First-principles data

## antifluorite potassium hexachloroplatinate(IV) (space group Fm-3m)
WC+SOC results
calculated band gap: 1.54 eV

## orthorhombic NaBiHf2O6 (space group Amm2)
HSE06 hybrid DFT results
calculated least direct gap: 4.94 eV
density: 8.30 g/cm³
energy above competing phases: 43 meV/atom

## monoclinic Sr3Ga2P4 (space group C2/c)
r2SCAN meta-GGA results
density: 3.89 g/cm³
energy above competing phases: -13 meV/atom
cohesive energy: 3.79 eV/atom
experiment: density = 3.931 g/cm³ (monoclinic, single crystal, 200 K, X-ray density)

## brannerite-type thorium titanate
r2SCAN+D4 results
density: 6.11 g/cm³
energy above competing phases: 4 meV/atom
experiment: density = 6.08 g/cm³ (synthetic, solid-state reaction at 1610 C, X-ray diffraction)

## BaAlGeH (space group P3m1)
SevenNet-0 (machine-learned potential) results
volume: 22.1 Å³ per atom
experiment: volume = 21.32 Å³/atom (300 K, diffraction)

## rhombohedral Rb4Na6Cd2O7 (space group R-3)
r2SCAN meta-GGA results
formation energy: -1.17 eV per atom

## cubic indium monotelluride (space group Fm-3m), -3% biaxial strain in the (111) plane
DFT (PBEsol) results
remark: doubtful
energy relative to the unstrained cell: 10.95 meV/atom

## Zr2CN (space group R-3m)
r2SCAN meta-GGA results
formation energy: -1.56 eV per atom

## orthorhombic Ba2HgAs2 (space group Ibam), temperature: 300
Boltzmann equation in PET-MAD, on a structure that the potential relaxed and DFT didn't results
share of the lattice thermal conductivity that is tunnelling between modes at 300 K by the Boltzmann equation in a learned potential: 20 %
share of the heat-carrying phonons' scattering that is by four-phonon collisions at 300 K by the Boltzmann equation in a learned potential: 10 %
free path beyond which half of the heat is carried at 300 K by the Boltzmann equation in a learned potential: 12.2 nm

## MnCoPtGe (space group F-43m)
r2SCAN meta-GGA results
volume: 13.7 Å³ per atom

## monoclinic RbAsH2 (space group Pc)
HSE06 hybrid DFT results
calculated band gap: 2.64 eV

## cubic Rb2NiVF6 (space group Fm-3m)
r2SCAN meta-GGA results
density: 4.69 g/cm³
cohesive energy: 4.46 eV/atom